{"formula": "L12 Cu3Au", "xc": "r2SCAN", "B_0 [GPa]": 161, "expt.": "bulk modulus = 152 GPa"}
{"formula": "RbTmS2", "sg": "R-3m", "xc": "r2SCAN+rVV10", "B_0 [GPa]": 51}
{"formula": "Mo2O5", "sg": "I-4", "xc": "r2SCAN+U", "B_0 [GPa]": 144}
{"formula": "ScCo2C", "sg": "P6_222", "xc": "r2SCAN", "B_0 [GPa]": 189}
{"formula": "Sr3MgMn2O7", "sg": "Pmm2", "xc": "r2SCAN+U", "B_0 [GPa]": 122}
{"formula": "CaLa2Al3O9", "sg": "P-3c1", "xc": "r2SCAN", "B_0 [GPa]": 196}
{"formula": "BaS3", "sg": "P-42_1m", "xc": "r2SCAN+rVV10", "B_0 [GPa]": 42}
{"formula": "Li16Mn7NbTe8O48", "sg": "P1", "xc": "r2SCAN+U", "B_0 [GPa]": 152}
{"formula": "TlNbO(P2O7)", "sg": "P2_1/c", "xc": "r2SCAN", "B_0 [GPa]": 34}
{"formula": "Ag2ZnSi2", "sg": "C2/m", "xc": "PET-OMAD-S (machine-learned potential)", "B_0 [GPa]": 93}
{"formula": "CrTeBr", "sg": "P3m1", "xc": "r2SCAN+rVV10", "B_0 [GPa]": 26}
{"formula": "Hg2Sn17", "sg": "Fd-3m", "xc": "r2SCAN+rVV10", "B_0 [GPa]": 41}
{"formula": "cubic Laves phase LaAl2", "sg": "Fd-3m", "xc": "HSEsol", "B_0 [GPa]": 74, "expt.": "bulk modulus = 69 GPa"}
{"formula": "CaGeTe2", "sg": "R-3m", "xc": "r2SCAN", "B_0 [GPa]": 45}
{"formula": "alpha-AlF3", "sg": "R-3c", "xc": "r2SCAN", "B_0 [GPa]": 47, "expt.": "bulk modulus = 53.06 GPa (powder, 295 K, diamond-anvil X-ray diffraction)"}
{"formula": "CsCdAsS3", "sg": "P2_1/c", "xc": "r2SCAN+rVV10", "B_0 [GPa]": 18}
{"formula": "TiV2C2", "sg": "Immm", "xc": "r2SCAN", "B_0 [GPa]": 213}
{"formula": "La3MgN", "sg": "Pm-3m", "xc": "r2SCAN+rVV10", "B_0 [GPa]": 60}
{"formula": "CuV2O6", "sg": "P-1", "xc": "r2SCAN+U", "B_0 [GPa]": 39}
{"formula": "SrV2SbO8", "sg": "C2/m", "xc": "r2SCAN+U", "B_0 [GPa]": 53}
{"formula": "In2BiP", "sg": "I-42d", "xc": "r2SCAN+rVV10", "B_0 [GPa]": 51}
{"formula": "La4RhO7", "sg": "C2/m", "xc": "r2SCAN", "B_0 [GPa]": 127}
{"formula": "Ag5Sn", "sg": "Cmmm", "xc": "MACE-MPA-0 (machine-learned potential)", "B_0 [GPa]": 69}
{"formula": "VMnCo2", "sg": "Fm-3m", "xc": "r2SCAN", "B_0 [GPa]": 189}
{"formula": "TlEuS2", "sg": "R-3m", "xc": "r2SCAN+rVV10", "B_0 [GPa]": 45}
{"formula": "SrVF7", "sg": "P2_1/m", "xc": "r2SCAN", "B_0 [GPa]": 57}
{"formula": "G-phase Sc6Ni7Al16", "xc": "r2SCAN", "B_0 [GPa]": 123}
{"formula": "Mg14NbCu", "sg": "P-6m2", "xc": "r2SCAN", "B_0 [GPa]": 44}
{"formula": "AlTe", "sg": "P63/mmc", "xc": "r2SCAN+rVV10", "B_0 [GPa]": 25}
{"formula": "FeSb2", "sg": "I4/mcm", "xc": "r2SCAN", "B_0 [GPa]": 79, "expt.": "FeSb2 (orthorhombic marcasite-type, Pnnm): bulk modulus = 84 GPa (high-pressure compression experiment)"}
{"formula": "Pt2Si2S3O3", "sg": "Cm", "xc": "rVV10", "B_0 [GPa]": 37}
{"formula": "LaAu2ZnSi", "sg": "I-4m2", "xc": "PBEsol", "B_0 [GPa]": 113}